compound; space group; theory; atomic volume [Å3/atom]; lab value
Al3NPAs; P3m1; r²SCAN; 18; -
Na3FeO4; No. 13; r2SCAN+U; 11; -
β-BiF3; -; r²SCAN; 13; BiF3 (Fm-3m): volume = 12.10 Å³/atom (295 K, diffraction)
Rb2AuGaH6; Cm; r²SCAN; 18; -
BaMgGa3; No. 119; MACE-MPA-0 (machine-learned potential); 24; -
NaAlSe2; No. 160; DFT-LDA; 20; NaAlSe2 (C2/c): volume = 24.88 Å³/atom (diffraction)
Hg2Ge2Sb3P; C2; r2SCAN+rVV10; 29; -
CrICl2; C2/m; r2SCAN+U+rVV10; 26; -
NaCu3Hf2O6; No. 12; r²SCAN; 14; -
Sr2MgSn8; P4/mmm; r²SCAN; 28; -
InNb6N3; No. 194; r²SCAN; 14; -
Sr2Ca; No. 166; PET-MAD-S 1.6 (machine-learned potential); 52; -